intermetallic SrMgPd2Cd (space group I-4m2, no. 119) was studied in DFT-r2SCAN, where its volume equals 22 Å³/atom.
SnSi7 (tin silicide) (space group Amm2, no. 38) was studied in DFT-r2SCAN, where its volume equals 22 Å³/atom.
Within DFT-r2SCAN, Cu3POSe3 (space group Cm) is found to have a volume of 19 Å³/atom.
intermetallic MoZn7 (space group Fm-3m, no. 225) was studied in DFT-r2SCAN, where its volume equals 14 Å³/atom.
Within PBE0, Cs3RbPb5Po(CO3)4F4 (space group R3m, no. 160) is found to have a volume of 20 Å³/atom.
Within DFT-r2SCAN, TiGeSi (space group Cmcm, no. 63) is found to have a volume of 15 Å³/atom.
Experimentally, MgF2 (P42/mnm) has a volume of 10.87 Å³/atom (diffraction). MgF2 (space group Fd-3m) was studied in r2SCAN+rVV10, where its volume equals 26 Å³/atom.
Within PET-OMat-S (machine-learned potential), Sn4SSe2Te (space group Pmm2, no. 25) is found to have a volume of 29 Å³/atom.